Calculations on MgLi2GeO4 (Pmn21, orthorhombic) with r2SCAN yield an EFG V_zz (Li) of -0.051 ×10²¹ V/m², a (V_xx − V_yy)/V_zz at the Li site of 0.10, a size of the Li NMR quadrupolar coupling C_Q of 0.049 MHz, a highest NQR transition frequency for Li of 0.025 MHz, an EFG V_zz (Mg) of -1.01 ×10²¹ V/m² and a (V_xx − V_yy)/V_zz at the Mg site of 0.44.
Calculations on ullmannite-type IrSbSe (P213) with r2SCAN yield a frequency of the highest polar LO mode of 239 cm-1.
With r2SCAN, we obtain for SnPd2Ca (R-3m, rhombohedral) a size of the Pd NMR quadrupolar coupling C_Q of 140 MHz, a highest NQR transition frequency for Pd of 42.1 MHz, an EFG V_zz (Sn) of 21.3 ×10²¹ V/m² and a (V_xx − V_yy)/V_zz at the Sn site of 0.00.
With LDA, we obtain for PdGd (Cmcm, orthorhombic) an enthalpy of formation of -0.9 eV atom⁻¹. As measured, PdGd (Cmcm) has a formation enthalpy of -165 kJ/mol (by direct synthesis calorimetry).
With r²SCAN+rVV10 shifted to the HSE06 gap, we obtain for PmTl2P2S7 (C2/m, monoclinic) (remark: 4f levels left out) an absorption threshold for vertical transitions at α = 1 μm⁻¹ of 3.42 eV, a theoretical excess of the optical onset over the energy gap of 0.40 eV, an absorption threshold for vertical transitions at α = 10 μm⁻¹ of 4.02 eV, an optical absorption coefficient for vertical transitions at a wavelength of 589 nm of 0.00 per μm and an ideal solar cell efficiency for a 0.5 μm thick absorber with direct absorption only of 2.1 %.
With r2SCAN, we obtain for V7Ti6 (R-3m, rhombohedral) a Ti 3d PDOS at E_F (states/eV/Ti atom) of 1.66 and a V 3d PDOS at E_F (states/eV/V atom) of 1.30.
With r2SCAN, we obtain for PdNa2S8O26 (P21/c, monoclinic) a m_e* along b of 26 m₀ and an electron effective mass at 23° from [101] of 37 m₀.
With r²SCAN+rVV10, we obtain for a cubic GaAs(110)/cubic CdTe(110) stack an interface separation energy of 0.40 J/m^2, a shortest distance across the interface of 2.54 Å and an interfacial dipole shift of 0.18 eV.
With r2SCAN, we obtain for amorphous SiBON (36.1 at.% Si, 5.9 at.% B, 12.2 at.% O and 45.9 at.% N) (remark: a learned potential made the glass) a static dielectric constant of 7.427.
Calculations on Rh3MgO6 (P2/m, monoclinic) with r2SCAN yield an average partial charge on magnesium by Bader partitioning of 1.77 e, an average partial charge on rhodium by Bader partitioning of 1.45 e and an average partial charge on oxygen by Bader partitioning of -1.02 e.
With r²SCAN+rVV10 shifted to the HSE06 gap, we obtain for ScKTeSe (R3m, rhombohedral) a theoretical excess of the optical onset over the energy gap of 0.74 eV, an absorption threshold for vertical transitions at α = 10 μm⁻¹ of 2.48 eV, an optical absorption coefficient for vertical transitions at a wavelength of 589 nm of 0.00 per μm and an ideal solar cell efficiency for a 0.5 μm thick absorber with direct absorption only of 9.5 %.
Calculations on HfBa4O6 (01-12) (R-3c, rhombohedral) (top layer O, then Ba and HfO, from the bulk band edges) with HSE06 yield an E_vac − E_VBM of 5.2 eV.